Computed values

crystal	space group	case	method	remark	result	experiment
Sc4SSe3Te2	R3m	-	r²SCAN+D3(BJ)	-	E_f -1.78 eV per atom	-
Sr2FeTaO6 (strontium iron tantalum oxide)	P2_1/c	-	r²SCAN+U	-	average phonon frequency of the Sr atoms 128 1/cm; average phonon frequency of the Fe atoms 254 1/cm; average phonon frequency of the Ta atoms 184 1/cm; average phonon frequency of the O atoms 403 1/cm	-
CaFe4Al8 intermetallic	I4/mmm	-	r²SCAN	-	elastic tensor component C11 252 GPa; elastic tensor component C12 22.8 GPa; elastic tensor component C13 30.5 GPa; elastic tensor component C33 256 GPa; elastic tensor component C44 63.8 GPa; elastic tensor component C66 67.1 GPa	-
Li3Cr2O5 (lithium chromium oxide)	P-1	-	r²SCAN+U shifted to the HSE06 gap	-	principal index of refraction at λ = 589 nm with vibration direction 45° from c 3.09; index of refraction at 35° to the b-axis for a wavelength of 589 nm 2.13; refractive index for 589 nm light polarised at an angle of 23° to the a-axis 2.86	-
alpha-aluminium oxide	-	Zn substitutional on Al adjacent to a Hf substitutional on Al (Zn(Al)–Hf(Al))	PBE0	-	binding energy (positive = bound) for Hf(Al)• + Zn(Al)• -> (Hf(Al)-Zn(Al))•• -0.17 eV; binding energy (positive = bound) for Hf(Al)• + Zn(Al)× -> (Hf(Al)-Zn(Al))• 0.14 eV; binding energy (positive = bound) for Hf(Al)• + Zn(Al)′ -> (Hf(Al)-Zn(Al))× 0.77 eV; binding energy (positive = bound) for Hf(Al)× + Zn(Al)′ -> (Hf(Al)-Zn(Al))′ 0.22 eV	-
NiPt(BO3)2	R-3	-	r²SCAN+U shifted to the HSE06 gap	-	optical absorption edge at 1 μm⁻¹ (direct transitions only) 4.03 eV; calculated absorption threshold measured from the band-gap energy 0.13 eV; optical absorption edge at 10 μm⁻¹ (direct transitions only) 4.25 eV; α_direct at λ = 589 nm 0.00 per μm; photovoltaic efficiency limit of a 0.5 μm film from direct optical transitions 0.0 %	-
RbNpSn2Br8	P2/m	-	HSE	-	calculated minimum vertical gap between the valence and conduction bands 2.84 eV	-
alpha-zirconium	P6_3/mmc	-	OFR2	-	longitudinal acoustic velocity (vL) 4.82 km s⁻¹; transverse speed of sound 2.51 km s⁻¹; Debye temperature (ΘD) 292 K	longitudinal speed of sound = 4.65 km/s (polycrystal, 293 K), transverse speed of sound = 2250 m/s (hexagonal, 298 K), Debye temperature = 290 K (compiled low-temperature limit)
SrAl2Cm2O7	I4/mmm	-	r²SCAN	-	energy above hull (E_hull) 0.0 meV per atom; cohesive energy 6.46 eV per atom; mass per unit volume 8.94 g/cc; net magnetic moment 0.00 μB per formula unit; SOC-corrected formation energy -3.416 eV per atom	-
C13H11ClF2N2O3	P-1	-	r²SCAN+rVV10	-	mean C Bader volume 8.4 Å³; mean H Bader volume 6.3 Å³; mean O Bader volume 15.4 Å³; mean N Bader volume 15.6 Å³; mean Cl Bader volume 29.1 Å³; mean F Bader volume 14.6 Å³	-
LiTl2VBr6 (lithium thallium vanadium bromide)	P-1	-	r²SCAN+U+rVV10	-	principal EFG component Vzz at the Li site -0.047 ×10²¹ V/m²; ηQ(Li) 0.38; modulus of the lithium nuclear quadrupole coupling e²Qq/h 0.046 MHz; highest zero-field quadrupole resonance frequency of the Li nuclei 0.023 MHz; principal EFG component Vzz at the Tl site 3.95 ×10²¹ V/m²; ηQ(Tl) 0.81	-
GaB2P3	Imm2	-	PET-MAD-S 1.6 (machine-learned potential)	-	V/N 14.1 Å³ per atom	-
CrMn5Fe2 intermetallic	I4/mmm	-	r²SCAN	-	energy width ΔE of the hyperbolic window 0.00 eV; mean imaginary part of the interband dielectric function from 800 to 2500 nm 32	-
Hf3PdAl3Si2	P-62m	-	r²SCAN	-	V/N 16.5 Å³ per atom	-
HfCo3 intermetallic	Pm-3m	-	LDA	-	magnetic moment 0.16 μB per atom	HfCo3 (C15, Fd-3m): saturation moment per atom = 0.09 μB
CsLi6NbO6 (cesium lithium niobium oxide)	R-3m	-	r²SCAN	-	mh* (ab plane) 1.6 m_0; c-axis hole effective mass 4.1 m_0	-
Ca9In3O2	P-3m1	-	GGA-PBEsol	-	DOS within ~0.4 eV of EF 0.698 states/eV per atom	-
Pd5Ag2Cu	I4/mmm	-	EAM (force field)	-	lowest Γ-point phonon frequency excluding acoustic modes (imaginary reported as negative) 65.39 1/cm	-
RhO2 (rhodium(IV) oxide)	Pa-3	-	r²SCAN	-	largest atom-resolved magnetic moment 0.34 μB; saturation magnetic polarisation Js 0.33 T; abs((N_↑ − N_↓)/(N_↑ + N_↓)) at EF 30 %; energy gain of the FM state over the most stable alternative spin configuration 30 meV per magnetic atom	-
La4Pd5Cu2 intermetallic	P2/m	-	r²SCAN	-	ρλ product along the least favorable axis 27.1 ×10⁻¹⁶ Ω m²	-
Mg2IrAg2 intermetallic	I4/mmm	-	r²SCAN	-	iridium 5d occupation number per atom 8.7; mean energy of the filled iridium 5d states measured from the Fermi level -2.13 eV; silver 4d occupation number per atom 9.9; mean energy of the filled silver 4d states measured from the Fermi level -4.98 eV	-
Ca3B6O11(OH)2	P-1	-	r²SCAN	-	energy above hull (E_hull) 0.0 meV per atom; cohesive energy 6.24 eV per atom; mass per unit volume 2.89 g/cc	-
InAl3Te4 (indium aluminum telluride)	P6_3mc	-	r²SCAN+rVV10	-	average electron effective mass 0.41 m_0	-
BaCo2(PO4)2	R-3	at 600 K	r²SCAN+U	-	κph 2.1 W m-1 K-1; lattice thermal conductivity κ_pure of isotopically pure material 2.1 W m-1 K-1; lattice thermal conductivity at a grain size of 100 nm 1.9 W m-1 K-1; lattice component of thermal diffusivity 0.69 mm²/s; volumetric heat capacity at constant volume 2.99 MJ/(m³ K); heat-capacity-weighted relative anharmonic linewidth (% of phonon frequency) 4.5	-
PbN3Br	Pnma	(010) slab, film thickness 4.2 Å	r²SCAN	-	average distance from each atom to its closest neighbor 1.766 Å; film thickness (nucleus to nucleus) 3.042 Å; smallest interatomic separation 1.162 Å	-
PdAg	C2/m	-	r²SCAN	-	elastic tensor component C46 16.3 GPa	-
Ti5Ge4 (titanium germanide)	Pnma	(001) slab, top layer half a layer of Ti, then 2 Ge, Ge, Ge, 2 Ti, 2 Ti, 2 Ti, 2 Ti, Ge, Ge, 2 Ge, 2 Ti and 2 Ge	r²SCAN	-	vertical relaxation of surface titanium (negative towards the centre of the slab) -0.06 Å	-
CaAuSb (calcium gold antimonide)	P6_3mc	ε_biax = +2.4% in the (10-10) plane	r²SCAN	doubtful: the k-mesh, or the interpolation on it, may be too coarse	DOS within ~0.2 eV of EF 0.057 states/eV per atom	-
NaSr2NpO6 (sodium strontium neptunium oxide)	P2_1/c	-	r²SCAN	-	V/N 14.9 Å³ per atom	-
YAuZnGa2 intermetallic	I-4m2	-	r²SCAN	-	abs. cross section per particle volume (small sphere in water, 400–700 nm) 16 μm²/μm³; abs. cross section per particle volume (small sphere in water, 700–1350 nm) 6.8 μm²/μm³	-
KCuZrSe3 (potassium copper zirconium selenide)	Cmcm	holes	r²SCAN with spin–orbit coupling	The undoped crystal's own electrons and holes change the coefficient by 10 μV/K or more up to 10¹⁹ per cm³ at 600 K and up to 10¹⁹ at 900 K, and the second set's often at heavier doping and lower temperature too. Those values hang on the gap, and on giving electrons and holes the same relaxation time. r2SCAN usually makes a gap too narrow. HSE06 gives these bands a gap of 0.96 eV	max. power factor/τ (T = 300 K) 6.9 ×10¹⁰ W/(m K² s); max. power factor/τ (T = 600 K) 14 ×10¹⁰ W/(m K² s); max. power factor/τ (T = 900 K) 21 ×10¹⁰ W/(m K² s)	-
NiCoP2S6	C2	-	r²SCAN+rVV10	-	shortest P–S bond length 2.04 Å; shortest Ni–S bond length 2.44 Å; shortest Co–S bond length 2.48 Å	-